Simulation summary

Zn2AgMg3 [Cmmm] | r²SCAN | volume 18 Å³/atom
alluaudite-type KCu4As3O12 | r2SCAN+U | volume 12 Å³/atom
Ti2Rh6B [Fm-3m] | r²SCAN | volume 13 Å³/atom
CuTe2 [Pnnm] | r2SCAN+rVV10 | volume 25 Å³/atom
FeYGe3 [Cmcm] | r²SCAN | volume 18 Å³/atom
WBaO3F2 [Ama2] | HSE | volume 17 Å³/atom
PdCoTi6 [I4/mmm] | EAM (force field) | volume 17 Å³/atom
Ti4BN2 [Cmcm] | r²SCAN | volume 11 Å³/atom
TlNaCs2Sb2 [Ibam] | r2SCAN+rVV10 | volume 39 Å³/atom
spinel LiTi2O4 [Fd-3m] | r2SCAN+U | volume 11 Å³/atom; vs measured: volume = 10.55 Å³/atom (diffraction)
PtIr3Sr2Si4 [P-4m2] | r²SCAN | volume 18 Å³/atom
MgIn2CrF6 [I4/mmm] | r2SCAN+U | volume 14 Å³/atom
tetragonal CaTiO3 [I4/mcm] | PET-MAD-S 1.6 (machine-learned potential) | volume 11 Å³/atom; vs measured: volume = 11.76 Å³/atom (298 K, diffraction)
GaRhMg4 [I4/mcm] | r²SCAN | volume 19 Å³/atom
Ag7Zr6F31 [R-3] | r²SCAN | volume 12 Å³/atom; vs measured: volume = 12.61 Å³/atom (diffraction)
ordered Sn0.6Si0.4 [R3m], -0.8% axial strain in the [11-20] direction | GFN1-xTB (tight binding) | volume 29 Å³/atom
BiIn5Se [P6/mmm] | r2SCAN+rVV10 | volume 28 Å³/atom
FeCuGa2 [P4/mmm] | GGA-PBEsol | volume 12 Å³/atom
AlMgPO [Cmc21] | r2SCAN+rVV10 | volume 15 Å³/atom
GaAuPd2O5 [P2/m] | r²SCAN | volume 12 Å³/atom
B4SbAsP2 [Pm], 2 + 2 superlattice | r²SCAN | volume 14 Å³/atom
AlLa2Te [Cmcm] | r²SCAN | volume 32 Å³/atom
NiFe(PO4)2 [P21/m] | r2SCAN+U | volume 11 Å³/atom
AuLa3C [C2/m] | r²SCAN | volume 27 Å³/atom